MnRbO₂ (space group C2/c) | r²SCAN+U | calculated least direct gap: 2.89 eV
Zn2H3(BF4) (space group Pmn21) | HSE06+D3 | calculated least direct gap: 5.65 eV | density: 2.97 g/cm³ | energy above competing phases: 50 meV/atom
GaPbBr₃ (space group R3c) | DFT-HSE06 | calculated least direct gap: 3.05 eV
NaTlCdF6 (space group I4mm) | DFT-HSE06 | calculated least direct gap: 2.72 eV
ZnBa₂As₂ (space group Ibam) | DFT-HSE06 | calculated least direct gap: 1.32 eV
VO₂H (space group Pc) | r²SCANh | calculated least direct gap: 1.74 eV | density: 4.24 g/cm³ [expt.: VO2H (montroseite, Pnma): density = 4 g/cm³]
YBr₄O₃Cl (space group Pc) | r²SCAN+rVV10 | calculated least direct gap: 2.06 eV
Rh₂Hg₃S₆ (space group C2/m) | DFT-HSE06 | calculated least direct gap: 1.54 eV
CrK₂F₄ (space group I4/mmm) | DFT-HSE06 | calculated least direct gap: 3.20 eV
PdCl2 (space group Pnnm) | DFT-PBE | calculated least direct gap: 1.29 eV
tetragonal LaSeF | DFT-HSE06 | calculated least direct gap: 1.99 eV [expt.: band gap = 2.3 eV (powder, diffuse reflectance)]
CeNBr₃ (space group F222) | DFT-HSE06 | calculated least direct gap: 4.61 eV
FeCa₂H₆ (space group Fm3̄m) | DFT-HSE06 | calculated least direct gap: 3.91 eV
Zn2AlGe2As5 (space group C2) | DFT-HSE06 | calculated least direct gap: 1.25 eV
FeK₂O₃ (space group Cmcm) | r²SCAN+U | calculated least direct gap: 0.59 eV
CaRb₂Si₄ (space group P2₁/m) | DFT-HSE06 | calculated least direct gap: 2.10 eV